Computed values

compound; symmetry; system; functional; remark; result; measured
Cd2Zn3S3Se2; R3m; -; r²SCAN; -; computed smallest direct gap 1.273 eV; -
Pb2SeTe; P4/nmm; (101)-oriented surface, t_film = 8.4 Å; DFT-LDA; -; computed smallest direct gap 0.649 eV; bulk PbSe0.5Te0.5 (alloy, Fm-3m): band gap 0.3 eV (300 K, optical gap)
LaAgO2; P6_3/mmc; -; mTASK; -; computed smallest direct gap 4.427 eV; -
Ag3TiF7; R3m; +2% uniaxial strain along [11-20]; TASK; -; computed smallest direct gap 2.862 eV; -
Ba2SeH2; P-3m1; at 4 GPa; DD-r²SCANH; -; computed smallest direct gap 3.825 eV; -
Rb2KBr3; P-3m1; -; DD-RSH-CAM; -; computed smallest direct gap 7.499 eV; -
Sn2Ge3SSe4; R3m; (10-10) in-plane biaxial strain of +2.4%; HSE; -; "computed smallest direct gap 0.599 eV; energy difference ΔE with respect to the unstrained lattice 4.916 meV per atom; half-trace of the in-plane stress tensor (compression negative) 1.294 GPa"; -
In4GaN5; R-3m; -; vdW-DF; -; computed smallest direct gap 0.414 eV; Ga0.2In0.8N (alloy, P63mc): band gap 0.98 eV (film, 10 K, photoluminescence)
TiSn2Pt2Se10; P3m1; +2.4% uniaxial strain along [1-100]; r²SCAN0; doubtful; computed smallest direct gap 0.854 eV; -
LaBrClI; Pm; [100]–[010] shear strain: +1.12%; r²SCAN+SOC; -; computed smallest direct gap 2.760 eV; -
PbGe3Si2N8; R3m; -; AK13; -; computed smallest direct gap 1.997 eV; -
Hg3STe2; P1; -; GGA-PBEsol; -; computed smallest direct gap 0.585 eV; -